Calculated properties

crystal  symmetry  system  method  remark  room-temperature resistivity [μΩ-cm]  expt.
Y₄Co₃Ga₁₆  P4/mmm  -  DFT-r2SCAN  -  26.0  -
ordered HfTa₁.₅Nb₀.₅N₃  P-6m2  -  DFT-r2SCAN  -  46.6  -
Ta₂Mo₃N₅  P-6m2  -  DFT-PBEsol  -  37.4  -
Mo₃Cu₂Al  P4/mmm  -  DFT-r2SCAN  doubtful  20.4  -
Ni₂ZrSn  Fm-3m  -  PBEsol+SOC  -  57.0  -
Pd₅AuIn₂  I4/mmm  -  DFT-r2SCAN  -  9.1  -
Ti₂WPt  Fm-3m  -  DFT-r2SCAN  -  14.4  -
ScNbB₄  Immm  -  DFT-r2SCAN  -  8.0  -
CuInSb  P4/nmm  -  DFT-PBEsol  -  9.7  -
TaTiVN₃  P3  -  DFT-PBEsol  -  27.6  -
Sc₄NbRu₅  P4/mmm  -  DFT-r2SCAN  -  7.0  -
zirconium silicon telluride (ZrSiTe)  P4/nmm  -  PBEsol+SOC  -  30.0  -
orthorhombic calcium ferrate(IV)  -  -  DFT-PBEsol  -  33.0  -
NiNbP₂  P6₃/mmc  using the NiMoP₂ cell parameters  DFT-PBEsol  -  13.2  -
Er₅Si₃  P6₃/mcm  -  DFT-r2SCAN  -  110.0  -
1T-titanium(IV) telluride  -  -  PBEsol+SOC  -  48.0  resistivity 439 μΩ cm (single crystal, 295 K)
Sc₅Ni₄Ga  P4/mmm  -  DFT-r2SCAN  -  17.0  -
YPt₃P  P4mm  -  DFT-r2SCAN  -  32.2  -
HfTiCN  R3m  -  DFT-PBEsol  -  13.2  -
WMoRuCu  Pmm2  -  DFT-r2SCAN  -  33.5  -
HfTa2C3  Immm  -  DFT-r2SCAN  -  18.0  -